Computed values

With DFT-r2SCAN, we obtain for hexagonal B₄TaZr [P6/mmm] a magnetic moment of 0.0 Bohr magnetons per atom.
Measurements on Co2FeGa (Fm-3m) find a saturation moment per atom of 1.26 μB. With DFT-r2SCAN, we obtain for cubic Co₂FeGa [Fm3̄m] a magnetic moment of 1.3 Bohr magnetons per atom.
Calculations on monoclinic Br₆KNp₂ [C2/m] with r²SCAN+rVV10 yield a magnetic moment of 1.0 Bohr magnetons per atom.
With DFT-r2SCAN, we obtain for monoclinic NiO₃Sc [P2₁/c] a magnetic moment of 0.2 Bohr magnetons per atom.
Calculations on Li2CN2 [Pnnm] with r²SCAN+rVV10 yield a magnetic moment of 0.0 Bohr magnetons per atom.
With DFT-r2SCAN, we obtain for Ag14RhI3F12 [C2/m] (remark: the magnetic order is undecided) a magnetic moment of 0.1 Bohr magnetons per atom.
Calculations on monoclinic Fe₂O₇Ta₂ [C2/m] with r²SCAN+U yield a magnetic moment of 0.0 Bohr magnetons per atom.
Calculations on Ni6IrPt [P4/mmm] with TM yield a magnetic moment of 0.7 Bohr magnetons per atom.
Calculations on NbV5Sn2 [P-4m2] with DFT-r2SCAN yield a magnetic moment of 0.0 Bohr magnetons per atom.
When unstrained Fe0.75Pt0.25 (Pm-3m) is measured, the saturation moment per atom is 2.15 μB. Calculations on L12-ordered Fe₃Pt (+0.5% biaxial strain parallel to (111)) with LAK yield a magnetic moment of 2.3 Bohr magnetons per atom.
Calculations on orthorhombic Ag₄La₁₁Mg₉ [Cmmm] with DFT-r2SCAN yield a magnetic moment of 0.0 Bohr magnetons per atom.
Calculations on tetragonal La₃Mg₄Y [P4/mmm] with DFT-r2SCAN yield a magnetic moment of 0.0 Bohr magnetons per atom.
With DFT-r2SCAN, we obtain for D024 ZrPt3 [P63/mmc] a magnetic moment of 0.0 Bohr magnetons per atom.
With DFT-r2SCAN, we obtain for Sc2Fe3Ga4 [Fmmm] a magnetic moment of 0.6 Bohr magnetons per atom.
With DFT-r2SCAN, we obtain for orthorhombic CaO₄Sb₂ [Pbcm] a magnetic moment of 0.0 Bohr magnetons per atom.
Calculations on tetragonal AuPdPt₄ [P4/mmm] with DFT-r2SCAN yield a magnetic moment of 0.2 Bohr magnetons per atom.
Calculations on Na6Cd2O2(O2)3 [P3m1] with r²SCAN+rVV10 yield a magnetic moment of 0.0 Bohr magnetons per atom.
Calculations on orthorhombic La₃OSb₂ [Pnma] with r²SCAN+rVV10 yield a magnetic moment of 0.0 Bohr magnetons per atom.
Calculations on K2NpSnS4 [P2/m] with r²SCAN+rVV10 yield a magnetic moment of 0.0 Bohr magnetons per atom.
Calculations on trigonal AlHfMn₈Zr₂ [P3m1] with DFT-r2SCAN yield a magnetic moment of 0.0 Bohr magnetons per atom.
Calculations on CoRh2Zn [P4/mmm] with DFT-HSE06 yield a magnetic moment of 0.9 Bohr magnetons per atom.
Calculations on LiLuTaN3 [C2] with DFT-HSE06 yield a magnetic moment of 0.0 Bohr magnetons per atom.
With DFT-r2SCAN, we obtain for monoclinic InN₅Y₄ [C2/m] a magnetic moment of 0.0 Bohr magnetons per atom.
Calculations on Li2CdTi6C3 [Cm] with GAM yield a magnetic moment of 0.0 Bohr magnetons per atom.